First-principles data

r2SCAN+rVV10 run on YAg3Sc2Te6 (space group C2/m) finished: average electron effective mass = 0.77 m0
r²SCAN run on Sr7MgMn4Sb4O24 (space group P1) finished: total magnetic moment per atom = 0.40 μ_B/atom
r²SCAN run on Hf2RhGe2 (space group P4/mbm) finished: density of states at the Fermi level with spin-orbit coupling = 0.41 per eV per atom
r²SCAN run on La(CO3)F (lanthanum fluorocarbonate) (space group P-62m) finished: C11 = 164 GPa, C12 = 95.2 GPa, C13 = 59.9 GPa, C33 = 274 GPa, C44 = 37.4 GPa
r²SCAN run on Cd2OS (space group Pnma) finished: E_hull = 101 meV atom⁻¹, energy of cohesion = 2.92 eV atom⁻¹, calculated density = 5.98 g/cm^3
r²SCAN run on NbMoAs4 (space group P2/m), periodic 1/1 multilayer finished: ΔEf = -0.44 eV atom⁻¹
PBEsol run on FeCoAl2 (space group P4/mmm) finished: ΔEf = -0.49 eV atom⁻¹
r²SCAN run on CaRh4Zn8 (space group I4/mmm) finished: Bader partial charge averaged over Ca sites = 1.40 e, Bader partial charge averaged over Rh sites = -0.77 e, Bader partial charge averaged over Zn sites = 0.21 e
SevenNet-l3i5 (machine-learned potential) run on rutile SnO2 (space group P42/mnm) finished: average volume per atom = 12.6 Å³/atom [measured: volume 11.92 Å³/atom (diffraction)]
r2SCAN+rVV10 run on ZnGa2O4(001) (spinel structure)/Ir(001) interface (remark: this method failed a lab check: a work of adhesion's change between two substrates) finished: W_sep = 1.56 J m-2, effective work of adhesion min(W_sep, 2γ_metal) = 1.56 J m-2, equilibrium contact angle = 124 deg
HSE06 run on RbBe2UCl8 (space group R-3) finished: calculated min. direct gap = 3.46 eV
r2SCAN+rVV10 run on Ba3SiSe5 (space group Pnma) finished: average volume per atom = 30.2 Å³/atom
r2SCAN+rVV10 run on RbCd4As2P (space group R-3m) finished: Rb 4p orbital occupancy per atom = 6.0, occupied Rb 4p band centre relative to EF = -11.79 eV, Cd 4d orbital occupancy per atom = 10, occupied Cd 4d band centre relative to EF = -9.01 eV, As 4s orbital occupancy per atom = 1.8, occupied As 4s band centre relative to EF = -10.55 eV
r²SCAN run on MnZnGa (space group P4/nmm) finished: calculated density = 6.919 g/cm^3, average nearest-neighbor distance = 2.551 Å, a-axis lattice constant = 3.839 Å, unit-cell edge length c = 6.189 Å, ⟨d⟩ from the Ga site to its 9 NNs = 2.651 Å
DD-RSH-CAM run on polar orthorhombic hafnium oxide (space group Pca21), F_O, 4a site at (0.13, 0.43, 0.36) (remark: further charges may be stable) finished: ε(+/-) − Ev = 6.22 eV, Ec − ε(+/-) = 0.97 eV
PBEsol+D3(BJ) run on CsMg2Zn2As3 (space group Pmmm) finished: hole effective mass (harmonic mean over directions) = 0.239 m0
r²SCAN run on BaNiGa (space group P63/mmc) finished: average volume per atom = 25.2 Å³/atom
r²SCAN run on Y6PtS5 (space group C2/m) finished: resistivity–mean free path product along the worst axis = 54.5 ×10⁻¹⁶ Ω m²
r²SCAN run on Sc(O2)(PO4) (space group P21/c) finished: m*h,b = 3.7 m0, hole effective mass at 18° from the a* axis = 11 m0, valence-band hole effective mass at an angle of 18° to c = 13 m0
PBEsol run on BaSn2O3 (space group C2/c) finished: average volume per atom = 20.3 Å³/atom
HSE06 with r2SCAN's spin-orbit shift run on ZrNBr/phosphorene vdW heterojunction finished: calculated bandgap of phosphorene = 1.55 eV, calculated bandgap of ZrNBr = 2.58 eV
HSE06+D3 run on Kr (krypton) (space group Fm-3m), pressure: 4 GPa finished: calculated minimum direct band gap = 9.012 eV, hole effective mass (harmonic mean over directions) = 1.167 m0, shear modulus (VRH average) = 7.40 GPa, Young's modulus E in the Hill approximation = 19.79 GPa, second-order elastic constant C11 = 25.13 GPa, second-order elastic constant C12 = 17.79 GPa [measured: Kr (solid, Fm-3m) at ambient pressure: band gap 11.62 eV (4.2 K, exciton absorption series limit)]
r²SCAN run on BaEu2V2O8 (space group R-3m) finished: Eu local moment = 6.65 Bohr magnetons, V local moment = 0.11 Bohr magnetons
r²SCAN run on FeNiMn2O6 (space group R3) (remark: not the ground state) finished: density of electronic states g(E) within roughly 0.2 eV on either side of the Fermi level = 0.231 states/eV per atom, spin polarisation near the Fermi level = -92.74 %, maximum local spin moment = 3.818 Bohr magnetons
r2SCAN+rVV10 run on Cs5Cr2S6 (space group P1) finished: nearest-neighbour bond length d(Cr–S) = 2.15 Å, nearest-neighbour bond length d(Cs–S) = 3.35 Å
HSE06 run on wurtzite aluminum nitride, Ti_Al–Si_Al (remark: shallow levels aren't counted) finished: maximum stable charge = 2 e, q_min (most negative stable charge) = -1 e
r²SCAN run on Na2CdSi2O6 (space group Pmn21) finished: Bader partial charge averaged over Na sites = 0.89 e, Bader partial charge averaged over Cd sites = 1.38 e, Bader partial charge averaged over Si sites = 3.32 e, Bader partial charge averaged over O sites = -1.63 e
SevenNet-l3i5 (machine-learned potential) run on Sc2Ni2Si (space group Immm), -1.5% biaxial strain in the (001) plane finished: minimum optical phonon frequency ω_min at the Γ point (imaginary modes negative) = 127.3 cm-1
AM05 run on NiAs-type PtSn (space group P63/mmc) finished: a-axis lattice constant = 4.118 Å, unit-cell edge length c = 5.429 Å [measured: a = 4.111, c = 5.446 Å (niggliite)]
PBEsol run on GaAlP2 (space group P-4m2) finished: average volume per atom = 20.3 Å³/atom
r2SCAN+rVV10 with HSE06 band edges run on trigonal Si3N4(10-10)/orthorhombic ZrGeTe4(010) heterointerface finished: valence band offset ΔEv (positive if lower in ZrGeTe4) = -1.24 eV, conduction band offset ΔEc (positive if lower in ZrGeTe4) = 4.27 eV
r²SCAN run on V2Pd3Pt4 (space group C2/m) finished: resistivity–mean free path product along the worst axis = 22.7 ×10⁻¹⁶ Ω m²